Computed values

Calculations on ZrPd3Au2 (Cmmm) with r²SCAN yield a modulus of rigidity of 63.3 GPa, a Young's modulus of 169 GPa, a Poisson ratio (ν) of 0.33, a theoretical density of 13.5 g cm⁻³, a B of 170 GPa and a universal anisotropy index (5G_V/GR + KV/KR − 6) of 0.37.
As measured, Ag3AuTe2 (I4132) has a density of 8.85 g/cm³ and a bulk modulus of 52 GPa (cubic petzite, powder, high-pressure XRD). Calculations on petzite Ag3AuTe2 with r²SCAN yield a modulus of rigidity of 11.6 GPa, a Young's modulus of 32.0 GPa, a Poisson ratio (ν) of 0.38, a theoretical density of 8.98 g cm⁻³, a B of 46.2 GPa and a universal anisotropy index (5G_V/GR + KV/KR − 6) of 0.31.
With r²SCAN, we obtain for Pt6AlSn5 (P-62m) a modulus of rigidity of 45 GPa and a Young's modulus of 124 GPa.
With r²SCAN, we obtain for Zr2Ni2In (P4/mbm) a modulus of rigidity of 63.9 GPa, a Young's modulus of 166 GPa, a Poisson ratio (ν) of 0.30, a theoretical density of 8.04 g cm⁻³, a B of 139 GPa and a universal anisotropy index (5G_V/GR + KV/KR − 6) of 0.07.
Calculations on Si11As4 (C2/m) with r²SCAN yield a modulus of rigidity of 43 GPa and a Young's modulus of 105 GPa.
With r²SCAN, we obtain for Be3N2 (R-3c) a modulus of rigidity of 145 GPa and a Young's modulus of 356 GPa.
With r²SCAN, we obtain for K3P6N11 (P4_132) a modulus of rigidity of 56.8 GPa, a Young's modulus of 132 GPa, a Poisson ratio (ν) of 0.16, a theoretical density of 2.69 g cm⁻³, a B of 63.9 GPa and a universal anisotropy index (5G_V/GR + KV/KR − 6) of 0.03.